Q: What does DFT (r2SCAN) give for AgRuO3 [R-3, No. 148]?
A: The phonon entropy S_ph(50 K) is 14.5 J/(mol K), the phonon entropy S_ph(100 K) is 39.0 J/(mol K), the phonon entropy S_ph(200 K) is 83.0 J/(mol K), the phonon entropy S_ph(298 K) is 119.5 J/(mol K), the phonon entropy S_ph(600 K) is 196.0 J/(mol K) and the phonon entropy S_ph(1000 K) is 257.5 J/(mol K).

Task: estimate the DFT (r2SCAN) result for Rb2UO2Cl4·2H2O [P-1].
Answer: phonon entropy S_ph(50 K) 84 J/(mol K), phonon entropy S_ph(100 K) 192 J/(mol K), phonon entropy S_ph(200 K) 352 J/(mol K), phonon entropy S_ph(298 K) 462 J/(mol K), phonon entropy S_ph(600 K) 675 J/(mol K) and phonon entropy S_ph(1000 K) 842 J/(mol K)

Q: What does r2SCAN+U give for CrSnO4 [C2/m, No. 12]?
A: The phonon entropy S_ph(50 K) is 3.6 J/(mol K), the phonon entropy S_ph(100 K) is 18.0 J/(mol K), the phonon entropy S_ph(200 K) is 57.6 J/(mol K), the phonon entropy S_ph(298 K) is 96.0 J/(mol K), the phonon entropy S_ph(600 K) is 183.6 J/(mol K) and the phonon entropy S_ph(1000 K) is 255.6 J/(mol K).

Task: estimate the DFT (r2SCAN) result for NiIr7 [Fm-3m, No. 225].
Answer: phonon entropy S_ph(50 K) 22.4 J/(mol K), phonon entropy S_ph(100 K) 91.2 J/(mol K), phonon entropy S_ph(200 K) 204.8 J/(mol K), phonon entropy S_ph(298 K) 279.2 J/(mol K), phonon entropy S_ph(600 K) 415.2 J/(mol K) and phonon entropy S_ph(1000 K) 516.0 J/(mol K)

Task: estimate the DFT (r2SCAN) result for Sn3W(PO4)6 [R3, No. 146].
Answer: phonon entropy S_ph(50 K) 41 J/(mol K), phonon entropy S_ph(100 K) 143 J/(mol K), phonon entropy S_ph(200 K) 360 J/(mol K), phonon entropy S_ph(298 K) 551 J/(mol K), phonon entropy S_ph(600 K) 1000 J/(mol K) and phonon entropy S_ph(1000 K) 1391 J/(mol K)

Q: What does r2SCAN+rVV10 give for CuAlP2Se6 [R3, No. 146]?
A: The phonon entropy S_ph(50 K) is 47 J/(mol K), the phonon entropy S_ph(100 K) is 124 J/(mol K), the phonon entropy S_ph(200 K) is 247 J/(mol K), the phonon entropy S_ph(298 K) is 333 J/(mol K), the phonon entropy S_ph(600 K) is 498 J/(mol K) and the phonon entropy S_ph(1000 K) is 623 J/(mol K).

Task: estimate the DFT (r2SCAN) result for LiInS2 [Pna21, No. 33].
Answer: phonon entropy S_ph(50 K) 13.6 J/(mol K), phonon entropy S_ph(100 K) 37.2 J/(mol K), phonon entropy S_ph(200 K) 80.8 J/(mol K), phonon entropy S_ph(298 K) 114.0 J/(mol K), phonon entropy S_ph(600 K) 179.2 J/(mol K) and phonon entropy S_ph(1000 K) 229.2 J/(mol K)

Task: estimate the DFT (r2SCAN) result for Ba2ErCu3O6 [P4/mmm, No. 123].
Answer: phonon entropy S_ph(50 K) 31 J/(mol K), phonon entropy S_ph(100 K) 101 J/(mol K), phonon entropy S_ph(200 K) 226 J/(mol K), phonon entropy S_ph(298 K) 320 J/(mol K), phonon entropy S_ph(600 K) 511 J/(mol K) and phonon entropy S_ph(1000 K) 660 J/(mol K)

Task: estimate the r2SCAN+rVV10 result for PbFCl-type PbIF.
Answer: phonon entropy S_ph(50 K) 29.7 J/(mol K), phonon entropy S_ph(100 K) 64.2 J/(mol K), phonon entropy S_ph(200 K) 109.2 J/(mol K), phonon entropy S_ph(298 K) 137.7 J/(mol K), phonon entropy S_ph(600 K) 189.3 J/(mol K) and phonon entropy S_ph(1000 K) 227.1 J/(mol K)

Q: What does DFT (r2SCAN) give for AuVS2 [P63/mmc, No. 194]?
A: The phonon entropy S_ph(50 K) is 15.6 J/(mol K), the phonon entropy S_ph(100 K) is 37.6 J/(mol K), the phonon entropy S_ph(200 K) is 78.0 J/(mol K), the phonon entropy S_ph(298 K) is 110.0 J/(mol K), the phonon entropy S_ph(600 K) is 174.4 J/(mol K) and the phonon entropy S_ph(1000 K) is 224.0 J/(mol K).

Task: estimate the DFT (r2SCAN) result for LaPtAl [Pnma, No. 62].
Answer: phonon entropy S_ph(50 K) 18.3 J/(mol K), phonon entropy S_ph(100 K) 48.0 J/(mol K), phonon entropy S_ph(200 K) 90.3 J/(mol K), phonon entropy S_ph(298 K) 118.2 J/(mol K), phonon entropy S_ph(600 K) 169.2 J/(mol K) and phonon entropy S_ph(1000 K) 207.0 J/(mol K)

Q: What does r2SCAN+U give for Mg5Ni3O8 [R-3m, No. 166]?
A: The phonon entropy S_ph(50 K) is 3 J/(mol K), the phonon entropy S_ph(100 K) is 32 J/(mol K), the phonon entropy S_ph(200 K) is 138 J/(mol K), the phonon entropy S_ph(298 K) is 245 J/(mol K), the phonon entropy S_ph(600 K) is 485 J/(mol K) and the phonon entropy S_ph(1000 K) is 678 J/(mol K).

Q: What does DFT (r2SCAN) give for bcc Fe [Im-3m, No. 229]?
A: The phonon entropy S_ph(50 K) is 1.2 J/(mol K), the phonon entropy S_ph(100 K) is 6.5 J/(mol K), the phonon entropy S_ph(200 K) is 18.1 J/(mol K), the phonon entropy S_ph(298 K) is 26.8 J/(mol K), the phonon entropy S_ph(600 K) is 43.4 J/(mol K) and the phonon entropy S_ph(1000 K) is 55.9 J/(mol K).
When Fe (Im-3m) is measured, the standard entropy is 27.3 J/(mol K) (298.15 K, evaluated compilation).

Task: estimate the DFT (r2SCAN) result for YCo2Ge2 [I4/mmm, No. 139].
Answer: phonon entropy S_ph(50 K) 10.5 J/(mol K), phonon entropy S_ph(100 K) 44.5 J/(mol K), phonon entropy S_ph(200 K) 107.0 J/(mol K), phonon entropy S_ph(298 K) 151.0 J/(mol K), phonon entropy S_ph(600 K) 235.0 J/(mol K) and phonon entropy S_ph(1000 K) 298.0 J/(mol K)

Q: What does r2SCAN+rVV10 give for Sr2CaBi2 [P-3m1, No. 164]?
A: The phonon entropy S_ph(50 K) is 49.0 J/(mol K), the phonon entropy S_ph(100 K) is 112.0 J/(mol K), the phonon entropy S_ph(200 K) is 191.0 J/(mol K), the phonon entropy S_ph(298 K) is 239.5 J/(mol K), the phonon entropy S_ph(600 K) is 325.5 J/(mol K) and the phonon entropy S_ph(1000 K) is 389.0 J/(mol K).

Task: estimate the DFT (r2SCAN) result for Ca3AlP3 [Pnma, No. 62].
Answer: phonon entropy S_ph(50 K) 10.5 J/(mol K), phonon entropy S_ph(100 K) 48.3 J/(mol K), phonon entropy S_ph(200 K) 128.1 J/(mol K), phonon entropy S_ph(298 K) 188.3 J/(mol K), phonon entropy S_ph(600 K) 303.8 J/(mol K) and phonon entropy S_ph(1000 K) 391.3 J/(mol K)

Task: estimate the r2SCAN+rVV10 result for HgGeTe [P3m1, No. 156].
Answer: phonon entropy S_ph(50 K) 36.3 J/(mol K), phonon entropy S_ph(100 K) 75.9 J/(mol K), phonon entropy S_ph(200 K) 124.2 J/(mol K), phonon entropy S_ph(298 K) 153.3 J/(mol K), phonon entropy S_ph(600 K) 205.2 J/(mol K) and phonon entropy S_ph(1000 K) 243.3 J/(mol K)

Q: What does r2SCAN+U give for Mg2ScWO6 [P1, No. 1]?
A: The phonon entropy S_ph(50 K) is 6 J/(mol K), the phonon entropy S_ph(100 K) is 30 J/(mol K), the phonon entropy S_ph(200 K) is 100 J/(mol K), the phonon entropy S_ph(298 K) is 166 J/(mol K), the phonon entropy S_ph(600 K) is 314 J/(mol K) and the phonon entropy S_ph(1000 K) is 436 J/(mol K).

Q: What does r2SCAN+rVV10 give for In4AsP3 [P-43m, No. 215]?
A: The phonon entropy S_ph(50 K) is 39.2 J/(mol K), the phonon entropy S_ph(100 K) is 99.2 J/(mol K), the phonon entropy S_ph(200 K) is 196.8 J/(mol K), the phonon entropy S_ph(298 K) is 267.2 J/(mol K), the phonon entropy S_ph(600 K) is 400.0 J/(mol K) and the phonon entropy S_ph(1000 K) is 500.0 J/(mol K).

Task: estimate the DFT (r2SCAN) result for RhO2 [P42/mnm].
Answer: phonon entropy S_ph(50 K) 1.2 J/(mol K), phonon entropy S_ph(100 K) 7.2 J/(mol K), phonon entropy S_ph(200 K) 25.5 J/(mol K), phonon entropy S_ph(298 K) 43.5 J/(mol K), phonon entropy S_ph(600 K) 85.8 J/(mol K) and phonon entropy S_ph(1000 K) 121.8 J/(mol K)
Experimentally, it has a standard entropy of 45.12 J/(mol K) (298.15 K, second-law value from solid-state emf at 850-1050 K).

Q: What does r2SCAN+rVV10 give for C2H3O7PU [P21/c]?
A: The phonon entropy S_ph(50 K) is 22 J/(mol K), the phonon entropy S_ph(100 K) is 67 J/(mol K), the phonon entropy S_ph(200 K) is 148 J/(mol K), the phonon entropy S_ph(298 K) is 216 J/(mol K), the phonon entropy S_ph(600 K) is 374 J/(mol K) and the phonon entropy S_ph(1000 K) is 518 J/(mol K).

Q: What does r2SCAN+U give for La2Ni2O5 [C2/c, No. 15]?
A: The phonon entropy S_ph(50 K) is 16.2 J/(mol K), the phonon entropy S_ph(100 K) is 57.6 J/(mol K), the phonon entropy S_ph(200 K) is 141.3 J/(mol K), the phonon entropy S_ph(298 K) is 208.8 J/(mol K), the phonon entropy S_ph(600 K) is 348.3 J/(mol K) and the phonon entropy S_ph(1000 K) is 459.0 J/(mol K).

Q: What does r2SCAN+U give for Gd3FeO6 [Cmc21, No. 36]?
A: The phonon entropy S_ph(50 K) is 16 J/(mol K), the phonon entropy S_ph(100 K) is 59 J/(mol K), the phonon entropy S_ph(200 K) is 148 J/(mol K), the phonon entropy S_ph(298 K) is 222 J/(mol K), the phonon entropy S_ph(600 K) is 377 J/(mol K) and the phonon entropy S_ph(1000 K) is 500 J/(mol K).

Q: What does r2SCAN+U give for MnSb2O6 [P-31m]?
A: The phonon entropy S_ph(50 K) is 9.9 J/(mol K), the phonon entropy S_ph(100 K) is 37.8 J/(mol K), the phonon entropy S_ph(200 K) is 102.6 J/(mol K), the phonon entropy S_ph(298 K) is 161.1 J/(mol K), the phonon entropy S_ph(600 K) is 292.5 J/(mol K) and the phonon entropy S_ph(1000 K) is 400.5 J/(mol K).